Simulation summary

* Mg3BeS4 (space group R-3m, #166): HSE06 electron band mass 0.36 m0
* LiAg2AuBr6 (space group P1, #1): r2SCAN+rVV10 zz component of the Li electric-field-gradient tensor in its principal axis system -0.141 ×10²¹ V/m², magnitude of e²qQ/h at the Li site 0.136 MHz, highest pure quadrupole resonance frequency of lithium 0.068 MHz
* C11H11N3O (space group P2_1, #4): r2SCAN+rVV10 N 2p electron count per atom (filled states) 3.4, VBM-referenced center of mass of the occupied N 2p partial DOS -5.51 eV
* Rb3Na3ZnF8 (space group R-3m, #166): r2SCAN avg. Bader charge (Rb) 0.88 e, avg. Bader charge (Na) 0.90 e, avg. Bader charge (Zn) 1.48 e, avg. Bader charge (F) -0.86 e
* monoclinic zirconium dioxide, Ta-C pair (Ta_Zr–C_O): PBE0 (remark: at or just beyond a band edge in HSE06) trap level E_t − E_v (2−/−) 5.67 eV, trap depth E_c − E_t (2−/−) 0.30 eV
* La2HfSe5 (space group Pnma, #62): r2SCAN energy above the convex hull 0.0 meV atom⁻¹, cohesive energy 5.41 eV atom⁻¹, mass density 7.06 g/cc, spin-orbit-corrected formation energy per atom -2.053 eV atom⁻¹
* (0001)-oriented Ca2SnSe3 surface (space group P-3m1, #164), terminated by half a plane of Sn over Se, from the bulk band edges: HSE06 CBM depth below vacuum 2.6 eV
* defect chalcopyrite HgGa2S4 (space group I-4): r2SCAN elastic modulus c11 62.2 GPa, elastic modulus c12 29.6 GPa, elastic modulus c13 36.6 GPa, elastic modulus c33 62.8 GPa, elastic modulus c44 33.6 GPa, elastic modulus c66 31.4 GPa
* amorphous Si0.55Al0.45O0.89N0.59: r2SCAN with HSE06's shift (remark: a learned potential made the glass) computed E_g (Tauc) 5.266 eV, RI at 633 nm 1.787
* MgCdSi2As4 (space group Aem2, #39): PET-MAD-S 1.6 (machine-learned potential) formation enthalpy -0.3 eV atom⁻¹
* SmScSi (space group I4/mmm, #139): WC mean density of states in a window of roughly ±0.2 eV centred on E_F 3.843 states/eV per atom, spin polarisation in the vicinity of the Fermi level 90.69 %, highest spin moment of any atom 5.615 μ_B
* Hf4NiAs (space group I422, #97): r2SCAN modulus of rigidity (G) 47.4 GPa, E 128 GPa, Poisson ratio (ν) 0.35, mass density 12.7 g/cc, bulk modulus (K) 143 GPa, universal anisotropy index (5G_V/G_R + K_V/K_R − 6) 0.61
* CuBSeS (space group I212121), electrons: r2SCAN+SOC maximum power factor divided by relaxation time at 300 K 8.3 ×10¹⁰ W/(m K² s), maximum power factor divided by relaxation time at 600 K 23 ×10¹⁰ W/(m K² s), maximum power factor divided by relaxation time at 900 K 41 ×10¹⁰ W/(m K² s)
* thorium nitride bromide (space group P4/nmm, #129), N self-interstitial (N_i): r2SCAN+rVV10 with HSE06 band edges (remark: further charges may be stable) trap level E_t − E_v (+/3+) 1.16 eV, trap depth E_c − E_t (+/3+) 2.47 eV
* HP3-silicon disulfide, Si on the S site (Si_S): r2SCAN with HSE06 band edges (remark: further charges may be stable) trap depth E_c − E_t (+/2+) 3.22 eV, trap level E_t − E_v (0/+) 1.55 eV, trap depth E_c − E_t (0/+) 2.66 eV, trap level E_t − E_v (−/0) 2.60 eV, trap depth E_c − E_t (−/0) 1.61 eV
* lanthanum sesquisulfide (space group R-3, #148): HSE06 mean atomic volume 31 A^3/atom [experiment: La2S3 (Pnma): volume = 25.78 Å³/atom (diffraction)]
* Mg2Nb2O7 (space group P-1), electrons: r2SCAN+SOC (remark: The electrons are so heavy that they may hop rather than move in bands, which the calculation assumes) Seebeck coefficient (1e+18 cm⁻³ doping, 600 K) -771 uV/K, Seebeck coefficient (1e+19 cm⁻³ doping, 600 K) -573 uV/K, Seebeck coefficient (1e+20 cm⁻³ doping, 600 K) -374 uV/K, Seebeck coefficient (1e+21 cm⁻³ doping, 600 K) -177 uV/K
* dichromium boride (space group I4/mcm, #140), at 3 GPa: r2SCAN-L mean density of states in a window of roughly ±0.2 eV centred on E_F 0.822 states/eV per atom
* lead metastannate (space group C2/m, #12), at 6 GPa: r2SCAN mean atomic volume 14 A^3/atom [experiment: PbSnO3 (Fd-3m) at ambient pressure: volume = 15.39 Å³/atom (diffraction)]
* Li3Ni2F7 (space group Cmc2_1, #36): r2SCAN+U m_e* (DOS) 17 m0, effective density of states in the conduction band at 300 K 1.8e+21 cm^-3, energy separation to the next conduction band of the same spin 0.00 eV, hole effective mass 5.2 m0, hole density-of-states effective mass 8.2 m0, effective valence band density of states (300 K) 5.9e+20 cm^-3
* α-diplatinum silicide, Pt 4f7/2 core level: HSE06 BE relative to E_F 71.26 eV
* NaLiGe2N2 (space group P6_3/mmc, #194): r2SCAN+rVV10 mass density 4.32 g/cc, decomposition energy (negative if stable) 129 meV atom⁻¹, cohesive energy 3.72 eV atom⁻¹
* Ag2GaBS4 (space group I-4, #82): r2SCAN computed energy gap 2.1 eV
* ZnGaAlS2O2 (space group C2, #5), +2% biaxial strain in the (001) plane: r2SCAN lowest Γ-point phonon frequency excluding acoustic modes (imaginary reported as negative) 102.3 cm⁻¹